Calculated properties

DFT (PBEsol) run on CrNbHfN3 in C2/m (remark: not the ground state) finished: V/N = 10.3 Å^3/atom
DFT (r2SCAN) run on GaZr3 in Pm-3m finished: unscreened Drude plasma energy = 4.01 eV, energy of the lowest plasmon mode = 16.30 eV, quasi-static Q_LSPR (−ε1/ε2) at 633 nm = 0.07, solar absorptance at zero transmittance = 37 %, T_vis of a 10 nm film = 20 %, mean ε2 over 800–2500 nm (interband only, no Drude term) = 51
r2SCAN+rVV10 run on Pt4Ba3Sb4 in Immm finished: Fermi-level density of states = 0.32 per eV per atom
hybrid DFT (HSE06) run on Ag4IBr3 in I-42m finished: theoretical bandgap = 2.39 eV [expt.: AgBr0.75I0.25 (alloy, Fm-3m): band gap = 2.45 eV (4.2 K, analysis of the indirect optical absorption edge)]
r2SCAN + SOC run on Sr2PbO4 in Pbam, electrons finished: Seebeck coefficient S at T = 300 K and doping concentration 1e+18 cm⁻³ = -377 μV/K, Seebeck coefficient S at T = 300 K and doping concentration 1e+19 cm⁻³ = -189 μV/K, Seebeck coefficient S at T = 300 K and doping concentration 1e+20 cm⁻³ = -58 μV/K
r2SCAN+U run on CuCaGe2O6 in C2/c finished: V/N = 11.9 Å^3/atom [expt.: CuCaGe2O6 (P21/c): volume = 11.73 Å³/atom (200 K, diffraction)]
DFT (r2SCAN) run on In4GeBi2S in I-42m finished: crystallographic density Dx = 6.176 g/cm3, mean NN distance = 2.723 Å, a = 6.396 Å, length of lattice vector c = 12.91 Å, average distance from the Bi site to its 4 nearest neighbors = 2.876 Å
r2SCAN+rVV10 with HSE06 band edges run on GaIn2BiS6 in P2_1/m, vanadium atom occupying a Ga lattice site, growth conditions most conducive to defect formation finished: formation energy at the VBM for charge state +2 = -1.00 eV, formation energy at the VBM for charge state +1 = -0.08 eV, formation energy at the VBM for charge state 0 = 1.01 eV, formation energy at the VBM for charge state -1 = 3.38 eV
DFT (r2SCAN) run on KCN in Pmmn finished: electron Fröhlich coupling constant = 6.89, Fröhlich electron-phonon coupling parameter for holes = 11.5, average LO phonon energy = 28 meV
r2SCAN+rVV10 run on C5H3CuN5O2 in C2/c finished: largest magnetic moment from the spin density integrated over an atomic sphere = 0.63 Bohr magnetons
optPBE-vdW run on Cu2MnSiS3Se in Cm, at 5 GPa finished: V/N = 18.5 Å^3/atom
BEEF-vdW run on InAlPSb in P3m1, on the lattice of InGaPSb finished: B0 = 50 GPa